Calculations on SrTiPt2Sn (I-4m2) with PBEsol yield a volume per atom of 21.1 Å³ per atom.

With r2SCAN, we obtain for CuZnSi₃N₅ (P2₁) a volume per atom of 10.0 Å³ per atom.

Calculations on In2Al3As3P2 (R3m) (at 1.5 GPa) with PBEsol yield a volume per atom of 23.3 Å³ per atom.

With r2SCAN+rVV10, we obtain for CoFI (P2₁/m) a volume per atom of 21.4 Å³ per atom.

Calculations on Sr(N₃)Br (P2₁/m) with r2SCAN yield a volume per atom of 18.3 Å³ per atom.

Calculations on calcium indium oxide (Cmcm) (+1% equibiaxial strain in (100)) with r2SCANh yield a volume per atom of 12.7 Å³ per atom.

Calculations on Mg4Co8Al3Si (Pm-3m) with r2SCAN+rVV10 yield a volume per atom of 11.8 Å³ per atom.

Calculations on La2Pd2Cu (C2/m) with PET-MAD-S 1.6 (machine-learned potential) yield a volume per atom of 22.9 Å³ per atom.

Calculations on SrCu₄TiO(PO₄)₄ (P42₁2) with r2SCAN yield a volume per atom of 11.8 Å³ per atom. Experimentally, it has a volume of 11.76 Å³/atom (296 K, diffraction).

Calculations on KIrS₂ (P3̄m1) with PET-MAD-S 1.6 (machine-learned potential) yield a volume per atom of 20.3 Å³ per atom.

With SevenNet-0 (machine-learned potential), we obtain for KZn2BO3Br2 (R32) a volume per atom of 23.4 Å³ per atom.

Calculations on K₂AgCoF₆ (P1̄) with r2SCAN+U yield a volume per atom of 15.0 Å³ per atom.

Calculations on CuS₃O₉ (Cc) with r2SCAN yield a volume per atom of 13.6 Å³ per atom.

With r2SCAN, we obtain for O3-sodium cobalt oxide (R3̄m) (-1% equibiaxial strain in (0001)) a volume per atom of 9.1 Å³ per atom.

With SevenNet-0 (machine-learned potential), we obtain for Lu2CrAuC (P4/mmm) (at 4 GPa) a volume per atom of 17.0 Å³ per atom.

With r2SCAN+rVV10, we obtain for barium lithium orthosilicate (I4̄2m) (+1% equibiaxial strain in (100)) a volume per atom of 12.3 Å³ per atom. In experiments on unstrained Li2BaSiO4 (P63cm), the volume is 12.55 Å³/atom (298 K, diffraction).

Calculations on LaNi2Sb2 (P4/nmm) with r2SCAN yield a volume per atom of 20.2 Å³ per atom.

With r2SCAN+rVV10, we obtain for Cs₄As₂S₅ (Cm) a volume per atom of 37.1 Å³ per atom.

Calculations on Cs₂NaSbO₄ (I4̄) with PBEsol yield a volume per atom of 21.4 Å³ per atom.

Calculations on CeNi₄Al (Cmmm) with r2SCAN yield a volume per atom of 14.0 Å³ per atom.

With r2SCAN, we obtain for Sc₂Mg₃Cu₄ (P3̄m1) a volume per atom of 16.7 Å³ per atom.

Calculations on SrPb₅Br₁₂ (C2/m) with r2SCAN+rVV10 yield a volume per atom of 35.3 Å³ per atom.

Calculations on PbSc₃(BO₃)₄ (R32) with r2SCAN yield a volume per atom of 11.0 Å³ per atom.

Calculations on TiNbMn4 (R3m) with r2SCAN yield a volume per atom of 14.1 Å³ per atom.